Pd4Zn3In2 (C2/m); r²SCAN; shear modulus: 31.8 GPa; Young's modulus (Y): 88.5 GPa; Poisson's coefficient ν: 0.39; mass per unit volume: 10.1 g cm⁻³; bulk modulus: 133 GPa
calcium manganese chloride (CaMnCl4) (#13); r2SCAN+U+rVV10; shear modulus: 15 GPa; Young's modulus (Y): 41 GPa
FeCuSr2O3S (#129); r²SCAN; shear modulus: 55.4 GPa; Young's modulus (Y): 141 GPa; Poisson's coefficient ν: 0.27; mass per unit volume: 5.26 g cm⁻³; bulk modulus: 100 GPa; universal elastic anisotropy index: 0.16
Zr2Au3Zn3 (R3m); r²SCAN; shear modulus: 23.2 GPa; Young's modulus (Y): 65.8 GPa; Poisson's coefficient ν: 0.42; mass per unit volume: 11.6 g cm⁻³; bulk modulus: 135 GPa; universal elastic anisotropy index: 6.0
La-Y-Sn compound La2YSn (#123); r²SCAN; shear modulus: 28.4 GPa; Young's modulus (Y): 70.9 GPa; Poisson's coefficient ν: 0.25; mass per unit volume: 6.57 g cm⁻³; bulk modulus: 46.3 GPa; universal elastic anisotropy index: 0.46
magnesium cadmium zinc selenide (MgCd2ZnSe4) (#82); r2SCAN+rVV10; shear modulus: 18 GPa; Young's modulus (Y): 49 GPa
silver niobium sulfide (AgNb4S8) (#160); r2SCAN+rVV10; shear modulus: 33 GPa; Young's modulus (Y): 84 GPa
La-Ni-Rh-Ga compound La2NiRh3Ga4 (#115); r²SCAN; shear modulus: 22.5 GPa; Young's modulus (Y): 63.5 GPa; Poisson's coefficient ν: 0.41; mass per unit volume: 8.29 g cm⁻³; bulk modulus: 115 GPa; universal elastic anisotropy index: 1.4
delta-AlLiO2; r²SCAN; shear modulus: 142 GPa; Young's modulus (Y): 335 GPa; Poisson's coefficient ν: 0.17; mass per unit volume: 3.53 g cm⁻³; bulk modulus: 167 GPa; universal elastic anisotropy index: 0.67; vs lab value: density 3.51 g/cm³ (δ)
Heusler AlMnIr2 (#225); r²SCAN; shear modulus: 111 GPa; Young's modulus (Y): 287 GPa; Poisson's coefficient ν: 0.30; mass per unit volume: 14.1 g cm⁻³; bulk modulus: 237 GPa; universal elastic anisotropy index: 0.75
Tl2P2S6 (#71); r²SCAN; shear modulus: 9.2 GPa; Young's modulus (Y): 23.0 GPa; Poisson's coefficient ν: 0.26; mass per unit volume: 4.30 g cm⁻³; bulk modulus: 15.2 GPa; universal elastic anisotropy index: 0.66
NaSi6 (Cmcm); r²SCAN; shear modulus: 39.4 GPa; Young's modulus (Y): 102 GPa; Poisson's coefficient ν: 0.29; mass per unit volume: 2.39 g cm⁻³; bulk modulus: 81.6 GPa; universal elastic anisotropy index: 1.8; vs lab value: density 2.395 g/cm³, bulk modulus 87 GPa (powder, synchrotron X-ray diffraction in a diamond anvil cell)
Cs2Se2O7 (#1); r²SCAN; shear modulus: 7 GPa; Young's modulus (Y): 18 GPa
Sr2CaIn2As4 (C2/m); r2SCAN+rVV10; shear modulus: 24.3 GPa; Young's modulus (Y): 61.9 GPa; Poisson's coefficient ν: 0.28; mass per unit volume: 5.11 g cm⁻³; bulk modulus: 45.7 GPa; universal elastic anisotropy index: 0.60
Mg15AgSi16O48 (#35); r²SCAN; shear modulus: 121 GPa; Young's modulus (Y): 307 GPa
antifluorite Rb2S (Fm-3m); r2SCAN+rVV10; shear modulus: 8 GPa; Young's modulus (Y): 20 GPa
Sc-Ti-Rh compound ScTi3Rh4 (#123); r²SCAN; shear modulus: 49.0 GPa; Young's modulus (Y): 135 GPa; Poisson's coefficient ν: 0.38; mass per unit volume: 8.20 g cm⁻³; bulk modulus: 184 GPa; universal elastic anisotropy index: 0.38
barium germanide (Ba2Ge) (#225); r²SCAN; shear modulus: 12 GPa; Young's modulus (Y): 30 GPa
copper cobalt oxide (CuCoO3) (#148); r2SCAN+U; shear modulus: 122 GPa; Young's modulus (Y): 310 GPa; Poisson's coefficient ν: 0.27; mass per unit volume: 6.31 g cm⁻³; bulk modulus: 227 GPa; universal elastic anisotropy index: 0.09
Bi2Ge3Se6 (#160); r2SCAN+rVV10; shear modulus: 18.6 GPa; Young's modulus (Y): 46.9 GPa; Poisson's coefficient ν: 0.26; mass per unit volume: 6.52 g cm⁻³; bulk modulus: 30.2 GPa; universal elastic anisotropy index: 1.9
Sc-Co-In compound Sc5Co4In (#123); r²SCAN; shear modulus: 59.8 GPa; Young's modulus (Y): 147 GPa; Poisson's coefficient ν: 0.23; mass per unit volume: 5.62 g cm⁻³; bulk modulus: 91.0 GPa; universal elastic anisotropy index: 0.08
hafnium copper aluminum germanide (Hf3CuAl3Ge2) (#189); r²SCAN; shear modulus: 74.6 GPa; Young's modulus (Y): 189 GPa; Poisson's coefficient ν: 0.27; mass per unit volume: 9.18 g cm⁻³; bulk modulus: 136 GPa; universal elastic anisotropy index: 0.29
Mg-Mn-Al compound Mg3Mn2Al3 (#123); r²SCAN; shear modulus: 42 GPa; Young's modulus (Y): 105 GPa
Fe-Rh-Ir-Al compound FeRhIrAl (#216); r²SCAN; shear modulus: 86.2 GPa; Young's modulus (Y): 230 GPa; Poisson's coefficient ν: 0.33; mass per unit volume: 11.7 g cm⁻³; bulk modulus: 229 GPa; universal elastic anisotropy index: 2.1
Sn2In2Au5AgPd10 (#12); r²SCAN; shear modulus: 48 GPa; Young's modulus (Y): 131 GPa
CeCo4B4-type Rh4LuB4; r²SCAN; shear modulus: 99.5 GPa; Young's modulus (Y): 263 GPa; Poisson's coefficient ν: 0.32; mass per unit volume: 10.1 g cm⁻³; bulk modulus: 249 GPa; universal elastic anisotropy index: 0.47
zirconium titanium carbide (ZrTi4C5) (#166); r²SCAN; shear modulus: 183 GPa; Young's modulus (Y): 442 GPa
Ga2KTe6Cl9 (#1); r2SCAN+rVV10; shear modulus: 3 GPa; Young's modulus (Y): 8 GPa
FeBi2 (I4/mcm); r²SCAN; shear modulus: 19 GPa; Young's modulus (Y): 52 GPa
MgMnS2 (R3m); r²SCAN; shear modulus: 19.6 GPa; Young's modulus (Y): 53.1 GPa; Poisson's coefficient ν: 0.35; mass per unit volume: 2.69 g cm⁻³; bulk modulus: 60.5 GPa; universal elastic anisotropy index: 1.2
hexagonal Ta2N (#162); r²SCAN; shear modulus: 163 GPa; Young's modulus (Y): 415 GPa; vs lab value: Ta2N (P63/mmc): Young's modulus 400 GPa (film, vacuum annealed at 600 C, on sapphire, nanoindentation)
nickel manganese oxide (Ni2Mn3O8) (#12); GGA-PBEsol; shear modulus: 83 GPa; Young's modulus (Y): 213 GPa